Simulation summary

r2SCAN+U and PBEsol+U predicts that BaLa3Ni2O8 (Amm2) (remark: has imaginary modes) has an ε∞ of 10.5, an optical refractive index of 3.23, a birefringence magnitude of 1.204, an electronic zero-frequency reflectivity R(0) of 0.278, an electronic polarisability of 34.6 Å³ per formula unit and a frequency of the highest polar LO mode of 655 cm-1.
hybrid DFT (HSE06) predicts that SnSbO4 (Cmmm) has an ε∞ of 5.47, an optical refractive index of 2.34, a birefringence magnitude of 0.327, an electronic zero-frequency reflectivity R(0) of 0.161 and an electronic polarisability of 10.9 Å³ per formula unit.
hybrid DFT (HSE06) predicts that HfMg6O8 (No. 225) has an ε∞ of 3.09, an optical refractive index of 1.76, a birefringence magnitude of 0.000, an electronic zero-frequency reflectivity R(0) of 0.076 and an electronic polarisability of 15.4 Å³ per formula unit.
hybrid DFT (HSE06) predicts that BaSbF5 (No. 57) has an ε∞ of 2.41, an optical refractive index of 1.55, a birefringence magnitude of 0.044, an electronic zero-frequency reflectivity R(0) of 0.047 and an electronic polarisability of 9.36 Å³ per formula unit.
hybrid DFT (HSE06) gives LaB2O4F (No. 61) an ε∞ of 2.83, an optical refractive index of 1.68, a birefringence magnitude of 0.109, an electronic zero-frequency reflectivity R(0) of 0.065 and an electronic polarisability of 8.65 Å³ per formula unit.
hybrid DFT (HSE06) gives Ba3P14 (No. 14) an ε∞ of 6.38, an optical refractive index of 2.53, a birefringence magnitude of 0.100, an electronic zero-frequency reflectivity R(0) of 0.187 and an electronic polarisability of 67.6 Å³ per formula unit.
r2SCAN and r2SCAN+rVV10 predicts that LaAs2 (No. 14) has an ε∞ of 16.1, an ε0 − ε∞ of 6.49, an optical refractive index of 4.01, a birefringence magnitude of 0.316, an electronic zero-frequency reflectivity R(0) of 0.361 and an electronic polarisability of 15.0 Å³ per formula unit.
r2SCAN and r2SCAN+rVV10 gives Sn2CdMgAs4 (No. 82) an ε∞ of 11.5, an ε0 − ε∞ of 2.45, an optical refractive index of 3.39, a birefringence magnitude of 0.089, an electronic zero-frequency reflectivity R(0) of 0.296 and an electronic polarisability of 41.0 Å³ per formula unit.
hybrid DFT (HSE06) gives ThP2S6 (No. 84) an ε∞ of 4.69, an optical refractive index of 2.17, a birefringence magnitude of 0.243, an electronic zero-frequency reflectivity R(0) of 0.136 and an electronic polarisability of 31.0 Å³ per formula unit.
DFT (r2SCAN) gives AgSb2F11 (No. 140) (remark: has imaginary modes) an ε∞ of 2.21, an ε0 − ε∞ of 3.55, an optical refractive index of 1.49, a birefringence magnitude of 0.023, an electronic zero-frequency reflectivity R(0) of 0.038 and an electronic polarisability of 15.0 Å³ per formula unit.
DFT (r2SCAN) predicts that AlK2F5 (No. 123) has an ε∞ of 1.81, an ε0 − ε∞ of 3.39, an optical refractive index of 1.34, a birefringence magnitude of 0.023, an electronic zero-frequency reflectivity R(0) of 0.022 and an electronic polarisability of 6.51 Å³ per formula unit.
r2SCAN0 predicts that CsAlO2 (Fd-3m) has an ε∞ of 2.92, a frequency of the lowest Γ-point optical mode of 75 cm-1 and a wavenumber of the highest vibrational mode at the Brillouin zone center with TO–LO splitting of 948 cm-1.
hybrid DFT (HSE06) predicts that K2CuTaSe4 (Fddd) has an ε∞ of 4.54, an optical refractive index of 2.13, a birefringence magnitude of 0.300, an electronic zero-frequency reflectivity R(0) of 0.131 and an electronic polarisability of 29.4 Å³ per formula unit.
When Ca3SiO5 (R3m) is measured, the refractive index is 1.718 (hatrurite, at 589 nm, along c) and the size of the birefringence is 0.006 (hatrurite, at 589 nm, approximate value, natural mineral). hybrid DFT (HSE06) gives rhombohedral alite (Ca3SiO5) an ε∞ of 2.90, an optical refractive index of 1.70, a birefringence magnitude of 0.004, an electronic zero-frequency reflectivity R(0) of 0.067 and an electronic polarisability of 11.5 Å³ per formula unit.
HSE06, on the structure from r2SCAN+U predicts that Ta2SnCoO8 (No. 113) has an ε∞ of 4.55.
In the lab, Bi2O3 (P21/c) shows a refractive index of 2.42 (α (bismite), at 589 nm). DFT (r2SCAN) gives alpha-Bi2O3 (No. 14) an ε∞ of 5.92, an ε0 − ε∞ of 25.9, an optical refractive index of 2.43, a birefringence magnitude of 0.161, an electronic zero-frequency reflectivity R(0) of 0.174 and an electronic polarisability of 12.4 Å³ per formula unit.
hybrid DFT (HSE06) predicts that Ba3LuRu2O9 (P63/mmc) has an ε∞ of 5.74, an optical refractive index of 2.40, a birefringence magnitude of 0.551, an electronic zero-frequency reflectivity R(0) of 0.169 and an electronic polarisability of 31.4 Å³ per formula unit.
hybrid DFT (HSE06) gives SnAlAgTe4 (No. 82) an ε∞ of 8.75, an optical refractive index of 2.96, a birefringence magnitude of 0.046, an electronic zero-frequency reflectivity R(0) of 0.245 and an electronic polarisability of 39.7 Å³ per formula unit.
hybrid DFT (HSE06) gives Sr3Sb2Te2S4 (No. 166) an ε∞ of 9.06, an optical refractive index of 3.01, a birefringence magnitude of 0.742, an electronic zero-frequency reflectivity R(0) of 0.251 and an electronic polarisability of 54.8 Å³ per formula unit.
r2SCAN and PBEsol+U predicts that Ga2MnSe4 (No. 82) has an ε∞ of 7.16, an ε0 − ε∞ of 2.88, an optical refractive index of 2.68, a birefringence magnitude of 0.051, an electronic zero-frequency reflectivity R(0) of 0.208 and an electronic polarisability of 28.3 Å³ per formula unit.
As measured, NaBr (Fm-3m) has an electronic permittivity of 2.64 (low temperature) and a refractive index of 1.6412 (at 589.3 nm). hybrid DFT (HSE06) gives rock-salt NaBr (Fm-3m) an ε∞ of 2.74, an optical refractive index of 1.66, a birefringence magnitude of 0.000, an electronic zero-frequency reflectivity R(0) of 0.061 and an electronic polarisability of 4.50 Å³ per formula unit.
hybrid DFT (HSE06) predicts that TiO(IO3)2 (Cmc21) has an ε∞ of 4.20, an optical refractive index of 2.05, a birefringence magnitude of 0.290, an electronic zero-frequency reflectivity R(0) of 0.118 and an electronic polarisability of 18.2 Å³ per formula unit.
Measurements on LaF3 (P-3c1) find a refractive index of 1.615 (single crystal, at 442 nm, 300 K). DFT (r2SCAN) gives LaF3 (P63/mmc) an ε∞ of 2.76, an ε0 − ε∞ of 13.6, an optical refractive index of 1.66, a birefringence magnitude of 0.009, an electronic zero-frequency reflectivity R(0) of 0.062 and an electronic polarisability of 4.86 Å³ per formula unit.
hybrid DFT (HSE06) gives CrYO4F (No. 12) an ε∞ of 3.14, an optical refractive index of 1.77, a birefringence magnitude of 0.066, an electronic zero-frequency reflectivity R(0) of 0.078 and an electronic polarisability of 10.4 Å³ per formula unit.